crystal  space group  system  method  remark  result  measured
HfO2  Pca21  Mg on Hf's site next to Sc on Hf's site  HSE  -  binding energy (positive if they attract) (Mg_Hf(-2) + Sc_Hf(-1) → Mg_Hf–Sc_Hf(-3)) -0.28 eV  -
TiAg2  P4/nmm  -  r²SCAN  -  energy of formation -0.03 eV/atom  -
MgZn3Si4As8  P1  -  HSE  -  calculated band gap 1.78 eV  -
Ir2VO7  P21/c  -  r2SCAN+rVV10  -  energy above competing phases 29 meV/atom; cohesive energy 5.45 eV/atom; states at Fermi level 0.35 per eV per atom  -
Ba₄Nb₂TeO₁₂  R3m, #160  substitutional iron on the niobium site, 3a position with (x, y, z) = (0, 0, 0.29)  DD-RSH-CAM  -  transition level above valence band (0/-1) 0.81 eV; transition level below conduction band (0/-1) 4.85 eV; transition level above valence band (-1/-2) 0.88 eV; transition level below conduction band (-1/-2) 4.78 eV; transition level above valence band (-2/-4) 3.95 eV; transition level below conduction band (-2/-4) 1.71 eV  -
titanium dioxide (112) [I4₁/amd] grown on tetragonal Ga₂AsP(112) [zincblende (110)], coincidence cell 2  -  -  r2SCAN+rVV10  -  work of separation 0.303 J/m²; shortest distance across 1.69 Å; interface dipole 0.0286 eV  -
Sc₃Co₂Ge₄  C2/m, #12  -  r²SCAN  -  plasma frequency 2.20 eV; rms Fermi velocity 2.42 ×10⁵ m/s; resistivity times mean free path 27.5 ×10⁻¹⁶ Ω m²; lowest plasma frequency 1.77 eV; highest plasma frequency 2.43 eV; resistivity times mean free path along best axis 22.6 ×10⁻¹⁶ Ω m²  -
KBiMn2Cl8  P-1  -  r2SCAN+U+rVV10  -  energy above hull 74 meV/atom; density 3.28 g/cm³; formation energy with spin-orbit coupling -1.485 eV/atom  -
AgB₃O₅  Pna2₁, #33  -  r²SCAN  -  electrons per atom (filled shells, Ag 4d) 9.9; band centre from the valence band top (filled shells, Ag 4d) -1.36 eV; electrons per atom (filled shells, B 2p) 1.1; band centre from the valence band top (filled shells, B 2p) -6.32 eV; electrons per atom (filled shells, O 2p) 4.9; band centre from the valence band top (filled shells, O 2p) -4.24 eV  -
InCr(BO₃)₂  R-3, #148  -  r2SCAN+U  -  density 4.94 g/cm³; energy above competing phases -1 meV/atom  -
LiSbPo₂  C2/c, #15  -  r2SCAN+rVV10  -  mean Bader basin volume (Li) 4.5 Å³; mean Bader basin volume (Sb) 28.1 Å³; mean Bader basin volume (Po) 45.3 Å³  -
LaMgAg(10-10) slab  P-62m, #189  top layer La, then Ag  r²SCAN  -  work function 2.85 eV  -
AlN  P42/mnm  -  GGA-PBEsol  without LO-TO splitting  top optical phonon 805 cm-1  AlN (F-43m): highest zone-centre phonon = 646 cm⁻¹ (film, infrared spectroscopic ellipsometry)
C₈H₈NO₉Pr(1 -1 0) slab  P-1, #2  top layer a half-occupied layer of H, then C, H, HO, 2 H, CO, C and CHO₃  r2SCAN+rVV10  -  work function 2.73 eV  -
scandium monoselenide (ScSe)  P6₃/mmc, #194  at the lattice parameters of ScTe  r²SCAN  -  calculated band gap 0.00 eV  -
SrCuNiP₂  I-4m2, #119  -  r²SCAN  -  phonon-limited resistivity at 300 K 22.5 μΩ cm  -
P21/m HfSe3(101) on P63/m Si3N4(10-10)  -  -  r2SCAN+rVV10  -  work of separation 0.711 J/m²; shortest distance across 2.30 Å; interface dipole -0.789 eV  -
vanadium dioxyfluoride (VO₂F)  P1, #1  -  r²SCAN  -  electron density of states mass 7.3 m_e; effective density of conduction states at 300 K 4.9e+20 per cm³; distance to the next conduction band 0.22 eV; hole mass 7.9 m_e; hole density of states mass 10 m_e; effective density of valence states at 300 K 8.1e+20 per cm³  -
Zr₅Mo  C2/m, #12  (001) in-plane biaxial strain of +2.4%, no out-of-plane cell relaxation  HSE  -  density of states within about 0.2 eV of the Fermi level 0.941 states/eV per atom; energy relative to the unstrained cell 17.91 meV/atom; mean in-plane stress, positive in tension 5.196 GPa  -
gallium(III) arsenide (GaAs)  -  interstitial gold atom, at the defect's most favorable μ limit  r2SCAN with HSE06 band edges  -  formation energy with Fermi level in mid gap 2.54 eV  -
Ba₂PdAuIn₄  Amm2, #38  -  r²SCAN  -  interband ε2 (0.5 eV) 55; interband ε2 (0.75 eV) 36; interband ε2 (1 eV) 27; interband ε2 (1.25 eV) 24; interband ε2 (1.5 eV) 19; interband ε2 (2 eV) 15  -
PtICl₃  C2/m, #12  -  r2SCAN+rVV10  -  field gradient Vzz (I) -118 ×10²¹ V/m²; field gradient's asymmetry (I) 0.09; quadrupole coupling size (I) 1968 MHz; highest NQR line (I) 589 MHz  -
Y₆P₃TeSe₂  C2/m, #12  -  r²SCAN  -  elastic constant (C46) -8.4 GPa  -
Sm₅NiBi₂  Pbam, #55  -  r²SCAN  4f moments left out; the magnetic order is undecided  largest atomic moment 0.22 μB; magnetisation 0.00 T; size of the spin polarisation at Fermi level 0.00 %  -
Sc₂TaRh₉  P4/mmm, #123  -  r²SCAN  -  mean Bader charge (Sc) 1.60 e; mean Bader charge (Ta) 1.62 e; mean Bader charge (Rh) -0.54 e  -
Ta₂MoN₅  P2/c, #13  -  r²SCAN  -  net moment 0.00 μB/atom  -
Hg₂BrF₃  C2/m, #12  -  r2SCAN+rVV10  -  field gradient Vzz (Br) 32.2 ×10²¹ V/m²; field gradient's asymmetry (Br) 0.93; quadrupole coupling size (Br) 240 MHz; highest NQR line (Br) 136 MHz  -
SrZn₂O₃  Immm, #71  -  r²SCAN  without LO-TO splitting  top optical phonon 586 cm-1  -
Hf2RhAl3  R-3m  -  r²SCAN  metallic, and in good metals electrons carry most of the heat  electronic thermal conductivity by Wiedemann Franz at 300 K 27 W/(m K); bulk over shear modulus 1.54; longitudinal sound speed 5.63 km/s; transverse sound speed 3.32 km/s; mean sound speed 3.68 km/s; Debye temperature 429 K; minimum lattice thermal conductivity 1.0 W/(m K)  -
SrMg₄Sn₂  P4₂/mnm, #136  -  r²SCAN  -  plasma frequency 2.87 eV; rms Fermi velocity 4.56 ×10⁵ m/s; resistivity times mean free path 30.1 ×10⁻¹⁶ Ω m²; lowest plasma frequency 2.55 eV; highest plasma frequency 3.01 eV; resistivity times mean free path along best axis 29.2 ×10⁻¹⁶ Ω m²  -
KCaP3O9  Pnma  -  r²SCAN  -  nearest neighbours (P–O) 1.47 Å; nearest neighbours (Ca–O) 2.27 Å; nearest neighbours (K–O) 2.83 Å  -
Zr₂TiNi₄Sb₄  I-42m, #121  -  r2SCAN shifted to the HSE06 gap  -  calculated onset above band gap 0.60 eV; onset of direct absorption at 10 per μm 1.64 eV; direct absorption at 589 nm 63 per μm; efficiency of an ideal solar cell 0.5 μm thick by direct absorption 14.2 %  -